Compound	Symmetry	Case	Theory	Remark	Volume per atom [Å3/atom]	experiment
MnFe4Pt3	Pmm2, no. 25	-	HSEsol	not the ground state; doubtful: this method may have relaxed the cell to another structure than the given one	14	-
TaNb2As5	Cmc2_1, no. 36	-	PET-OMat-S (machine-learned potential)	-	20	-
La5Mg3	Cmmm, no. 65	-	r2SCAN meta-GGA	-	33	-
LaNiRuP2	I-4m2, no. 119	-	r2SCAN meta-GGA	-	17	-
KGdSe4	P4/nbm, no. 125	-	r2SCAN meta-GGA	-	27	-
Sc2Pt3	Fdd2, no. 43	-	r2SCAN meta-GGA	-	17	-
Mg2SeS	P-4m2	4 + 4 superlattice	PET-OMat-S (machine-learned potential)	-	25	-
Nb3SbS6	P-62m, no. 189	-	r2SCAN+rVV10	-	20	-
Ga3P2Sb	P-4m2, no. 115	-	HSE06 hybrid DFT	-	23	-
Ba2AuSb	Fm-3m	-	PET-OMat-S+D3(BJ) (machine-learned potential)	-	34	-
Ta6C3N	R3, no. 146	-	r2SCAN meta-GGA	-	13	-
Cs2TeO3	P321	-	OFR2	-	26	-
BaSrAg4Ge2Si2	Amm2, no. 38	+1.5% biaxial strain in the (001) plane	SevenNet-l3i5 (machine-learned potential)	-	23	-
AsNi2GaO6	R3, no. 146	-	HSE06 hybrid DFT	-	10	-
VO(PO4)	Cmcm	-	r2SCAN meta-GGA	-	13	VO(PO4) (Pnma): volume 11.87 Å³/atom (diffraction)
Li5InO4	C2/m, no. 12	-	MACE-MPA-0+D3(BJ) (machine-learned potential)	-	11	-
SrTi2H6	R-3m, no. 166	-	r2SCAN+rVV10	-	9	-
Pb0.238Ba0.762TiO3	P4mm, no. 99	chemically disordered alloy	r2SCAN meta-GGA	-	13	-
La3InAl2	P-3m1, no. 164	-	r2SCAN meta-GGA	-	29	-
KGaSe2	C2/c, no. 15	-	WC	-	29	-
HfTi2Rh	P4/mmm, no. 123	-	r2SCAN meta-GGA	-	17	-
ZrSeS	Cm, no. 8	-	r2SCAN+D3(BJ)	-	25	-
HgS	R3m, no. 160	-	Stillinger-Weber (force field)	-	25	HgS (F-43m): volume 25.05 Å³/atom (diffraction)
Na3PaPu2S6	C2/m, no. 12	-	r2SCAN meta-GGA	-	24	-